Calculated properties

Mo2S3Se in Pm was studied in PBEsol+DMFT, where its Sommerfeld coefficient equals 2.052 mJ/(mol K²). Within PBEsol+DMFT, Zr₃Ru in #223 (remark: doubtful: differences from other cells or methods may come from unequal k-meshes, smearings or other settings) is found to have a Sommerfeld coefficient of 15.744 mJ/(mol K²). In experiments on CoSbSe (marcasite type, Pnnm), the density is 7.68 g/cm³ (298 K, X-ray density). CoSbSe in Pmn21 was studied in r2SCAN meta-GGA, where its energy above the convex hull equals 0.0 meV per atom, its cohesive energy (E_coh) equals 3.57 eV/atom, its density of states at the Fermi level equals 0.11 per eV per atom, its bare linear specific-heat coefficient γb equals 0.81 mJ/(mol K²), its ρ equals 7.74 g/cm³ and its formation enthalpy with spin-orbit coupling equals -0.298 eV/atom. TiTaIr₂ in #123 was studied in PBEsol+DMFT, where its Sommerfeld coefficient equals 5.640 mJ/(mol K²). ZrTi₂Fe₄As₄ in #6 was studied in r2SCAN meta-GGA, where its energy above the convex hull equals 65 meV per atom, its cohesive energy (E_coh) equals 4.70 eV/atom, its density of states at the Fermi level equals 0.40 per eV per atom, its bare linear specific-heat coefficient γb equals 10.4 mJ/(mol K²) and its ρ equals 6.80 g/cm³. YNiSn in #62 was studied in r2SCAN meta-GGA, where its 50 K vibrational entropy equals 12.3 J/(mol K), its 100 K vibrational entropy equals 40.8 J/(mol K), its 200 K vibrational entropy equals 84.0 J/(mol K), its 298 K vibrational entropy equals 112.2 J/(mol K), its 600 K vibrational entropy equals 163.5 J/(mol K) and its 1000 K vibrational entropy equals 201.3 J/(mol K). Fe₂Pt₂Cu in #12 was studied in r2SCAN meta-GGA, where its energy above the convex hull equals 54 meV per atom, its cohesive energy (E_coh) equals 5.14 eV/atom, its density of states at the Fermi level equals 0.47 per eV per atom, its bare linear specific-heat coefficient γb equals 5.55 mJ/(mol K²), its ρ equals 13.82 g/cm³ and its formation enthalpy with spin-orbit coupling equals -0.211 eV/atom. Within r²SCAN+rVV10, AuI₂ in #12 is found to have an energy above the convex hull of 24 meV per atom, a cohesive energy (E_coh) of 2.26 eV/atom, a density of states at the Fermi level of 0.58 per eV per atom, a bare linear specific-heat coefficient γb of 4.11 mJ/(mol K²), a ρ of 7.20 g/cm³ and a formation enthalpy with spin-orbit coupling of 0.000 eV/atom. Within r2SCAN meta-GGA, MoCr₂Ga in #131 is found to have an energy above the convex hull of 123 meV per atom, a cohesive energy (E_coh) of 3.85 eV/atom, a density of states at the Fermi level of 0.51 per eV per atom, a bare linear specific-heat coefficient γb of 4.80 mJ/(mol K²) and a ρ of 8.00 g/cm³. Within r2SCAN meta-GGA, Ho₂CoGa₈ in #123 is found to have an energy above the convex hull of 9 meV per atom, a density of states at the Fermi level of 0.32 per eV per atom, a bare linear specific-heat coefficient γb of 8.4 mJ/(mol K²) and a ρ of 8.19 g/cm³. MoMnRhGe in F-43m was studied in r2SCAN meta-GGA, where its energy above the convex hull equals 110 meV per atom, its cohesive energy (E_coh) equals 4.84 eV/atom, its density of states at the Fermi level equals 0.43 per eV per atom, its bare linear specific-heat coefficient γb equals 4.04 mJ/(mol K²) and its ρ equals 9.67 g/cm³. In the lab, AlN (P63mc) shows a heat capacity of 30.8 J/(mol K) (ceramic, 95% purity, zero open porosity) and a standard entropy of 20.2 J/(mol K) (298.15 K, evaluated compilation). In the lab, AlN (wurtzite, P63mc) shows a linear thermal expansion coefficient of 4.4 10⁻⁶/K (ceramic, 298 to 673 K). Within r2SCAN meta-GGA, zinc blende AlN is found to have a coefficient of linear expansion at 300 K averaged over the three principal axes of 2.938 ppm/°C, a Grüneisen constant γ at 300 K of 0.792, an isobaric heat capacity at 300 K of 29.72 J/(mol K) and an entropy S at T = 298.15 K of 19.358 J/(mol K). Within r2SCAN meta-GGA, InAlN2 in Pmc21 is found to have a CV,m at 50 K of 9.2 J/(mol K), a CV,m at 100 K of 24.4 J/(mol K), a CV,m at 200 K of 50.8 J/(mol K), a CV,m at 298 K of 69.2 J/(mol K), a CV,m at 600 K of 90.0 J/(mol K) and a CV,m at 1000 K of 96.0 J/(mol K). Within r²SCAN, harmonic, at constant volume, In₃₁AlN₃₂ in #221 is found to have a lattice specific heat at 298 K in the harmonic approximation (r2SCAN) of 1338 J/(mol K). Rh₂Pt₉Cu in #123 was studied in r2SCAN meta-GGA, where its energy above the convex hull equals 12 meV per atom, its cohesive energy (E_coh) equals 5.54 eV/atom, its density of states at the Fermi level equals 1.33 per eV per atom, its bare linear specific-heat coefficient γb equals 37.6 mJ/(mol K²), its ρ equals 18.99 g/cm³ and its formation enthalpy with spin-orbit coupling equals -0.056 eV/atom. Within PBEsol+DMFT, ordered Mo₀.₅W₀.₅SiGe in #65 is found to have a Sommerfeld coefficient of 0.633 mJ/(mol K²).